Simulation summary

BaSb2S4 (Cmcm, #63) / r2SCAN+rVV10 shifted to the HSE06 gap / calculated absorption threshold measured from the band-gap energy 0.18 eV / direct-transition absorption onset at α = 10 × 10⁴ cm⁻¹ 1.67 eV / 589 nm absorption coefficient due to k-conserving transitions 28 per μm / ideal solar cell efficiency η (thickness L = 0.5 μm, direct absorption) 18.4 %
HfSn3S3Se5 (P3m1, #156), +1.5% uniaxial strain along [11-20] / r2SCAN+D3(BJ) / length of lattice vector a 3.754 Å / c 24.38 Å / theoretical density 5.671 g/cm³ / mean nearest-neighbour (NN) spacing 2.628 Å / distance from tin to the closest atom in its first coordination shell 2.588 Å / distance from Sn to its farthest first-shell neighbor 2.702 Å
zirconium phosphite (P-3, #147) / r2SCAN+rVV10 / energy of exfoliation 16.8 meV/Å² / exfoliation energy 39 meV per atom / monolayer ionization potential 7.28 eV / monolayer electron affinity χ 1.75 eV / monolayer thickness between outermost atomic centers 6.07 Å
Mg2(SeO3)F2 (Pnma), Al on Mg's site / r2SCAN with HSE06 band edges / ZPL (h⁺ capture at q = 0) 4.60 eV / lattice relaxation energy for hole capture by the 0 charge state 2.14 eV / mean phonon energy of the q → q + 1 hole-capture transition with q = 0 49 meV / lower bound to the Huang-Rhys S factor for hole capture at a centre in charge state 0 43.5 / classical activation barrier to radiationless hole capture at a centre of charge 0 0.71 eV / free-to-bound emission peak (radiative hole capture, initial q = 0) 2.46 eV
Ta7V12WS38 (P3) / r2SCAN / theoretical density 4.83 g/cm³ / ΔE vs. competing phases 47 meV per atom / atomization energy per atom 5.10 eV atom⁻¹ / density of states at the Fermi level 0.20 per eV per atom
Cs3NaAuI2Cl (Pm, #6) / AK13 (remark: doubtful) / conduction-band effective mass 3.58 mₑ
KAuSe (Cmcm) / r2SCAN / bulk modulus B 16 GPa
germanium dioxide (P1, #1) / PBEsol / V/N 19.5 A^3/atom; vs observed: GeO2 (P42/mnm): volume 9.23 Å³/atom (diffraction)
Sc3FeC4 (Immm, #71), (001) slab, terminated by Sc over 2 C / r2SCAN / μ_loc (topmost Fe atoms) 2.08 μB
Mg2AsN3 (Cmc21, #36), O substitutional on N (O_{N}), site 8b at 0.15 0.19 0.41 / r2SCAN with HSE06 band edges / ZPL (h⁺ capture at q = -1) 2.93 eV / lattice relaxation energy for hole capture by the -1 charge state 1.04 eV / mean phonon energy of the q → q + 1 hole-capture transition with q = -1 56 meV / lower bound to the Huang-Rhys S factor for hole capture at a centre in charge state -1 18.5 / classical activation barrier to radiationless hole capture at a centre of charge -1 0.86 eV / free-to-bound emission peak (radiative hole capture, initial q = -1) 1.90 eV
Al3NP2 (P63mc, #186), at 5 GPa / PBEsol / lowest optical phonon frequency at Γ (imaginary shown as negative) 49.48 1/cm
EuGa2As2O7 (R32, #155) / r2SCAN / E_VBM − E_VBM(opposite spin) 3.79 eV / absolute difference between majority- and minority-spin CBM energies 0.05 eV
CuInTe2 (I-42d), Lu substituting for In, 1 in 8 / SevenNet-l3i5 (machine-learned potential) / substitutional energy -1.42 eV
AuSe3 (Pnma, #62) / r2SCAN+rVV10 / heat of formation 0.08 eV atom⁻¹
Sr2Pd6InSi (C2/m, #12) / r2SCAN / bulk resistivity times mean free path along the axis where the product is largest 32.2 ×10⁻¹⁶ Ω m²
Sr2NiZn3 (Pmm2, #25) / r2SCAN / calculated band gap 0.00 eV
SrSn2 (P63mc, #186) / r2SCAN / electron occupation of the 5s subshell per tin atom 1.5 / mean energy of the filled tin 5s states measured from the Fermi level -7.96 eV / electron occupation of the 5p subshell per tin atom 3.1 / mean energy of the filled tin 5p states measured from the Fermi level -2.98 eV
Cu2Mg11O13 (C2/m) / r2SCAN / elastic stiffness constant C46 -12.9 GPa
CsTaSeS2 (Cmc21) / HSE06 / calculated band gap 0.80 eV
Rb3Cl2F (Immm) / HSE06 / calculated band gap 6.31 eV
P63/mmc Li3P(0001) on Fm-3m LaP(100) / r2SCAN+rVV10 / separation work 0.639 J/m2 / shortest nearest-neighbor distance across the interface 2.46 Å / potential step due to the interface dipole -0.742 eV
K2ThSb2O6 (P-3m1, #164) / r2SCAN+rVV10 / heat of formation -2.31 eV atom⁻¹
Ca2NbNi3As4 (P-4m2, #115) / r2SCAN / average Bader volume of Ca 13.2 Å³ / average Bader volume of Nb 16.7 Å³ / average Bader volume of Ni 14.5 Å³ / average Bader volume of As 21.5 Å³
Tl3PrY2Se6 (C2/m, #12) / r2SCAN+rVV10 (remark: 4f levels left out) / energy above the convex hull 4 meV per atom / theoretical density 6.63 g/cm³ / ΔHf (incl. SOC) -1.562 eV atom⁻¹
Pt5HgZn4 (P4/mmm, #123), (001) slab, another cut / r2SCAN / surface energy per unit area 1.19 J/m2
ZrCoIrIn (F-43m) / r2SCAN / elastic stiffness constant C11 241 GPa / elastic stiffness constant C12 141 GPa / elastic stiffness constant C44 97.0 GPa
Ti4Fe2As3 (Amm2, #38) / r2SCAN / bulk modulus B 149 GPa
Pmmn RuB2(001) on Fm-3m ZrO2(111), fit 2 / r2SCAN+rVV10 / shortest nearest-neighbor distance across the interface 2.12 Å / potential step due to the interface dipole -0.552 eV
Ti2PtCuAl2 (P-6m2, #187), -0.8% uniaxial strain along [1-100] / OFR2 / electronic density of states near the Fermi level (within about 0.2 eV) 0.858 states/eV per atom
Ca3Mn2WO9 (P21/c, #14) / r2SCAN+U (remark: the magnetic order is undecided) / largest atomic magnetic moment 3.42 μB / magnetisation μ0M 0.54 T / ferromagnetic stabilization energy relative to the lowest competing magnetic order 2 meV per magnetic atom
NaLuTe2 (R-3m, #166) / r2SCAN+rVV10 / heat of formation -1.49 eV atom⁻¹
ZnIn2GeO6 (R3, #146), -2.4% uniaxial strain along [0001], other dimensions held / evGW0@r2SCAN / calculated minimum direct energy gap 3.823 eV